Measured properties

compound	volume of the conventional unit cell (measured) [Å³]
Sc (P63/mmc, 2 atoms per cell, 293 K)	50
Yb3Ag2 (P4/mbm, 10 atoms per cell, diffraction)	284.9
HfIr3B4 (P63/m, Z = 2)	172
KCl (Fm-3m, 8 atoms per cell, 298 K)	250
Sc2FeS4 (Fd-3m, 56 atoms per cell, diffraction)	1166
MnAu2 (MoSi2 type, I4/mmm, Z = 2)	99.71
MnH8N4Cl2 (C2/m, Z = 2, diffraction)	300.7
TlCuHSeO5 (P21/m, Z = 2, diffraction)	246.3
PuB2 (C32 (AlB2 type), P6/mmm, Z = 1)	34.72
BaHgO2 (P6322, Z = 6)	494.1
Ca4OCl6 (P63mc, Z = 2)	488.7
NiH8C4N3ClO4 (P212121, 84 atoms per cell, 293 K, diffraction)	911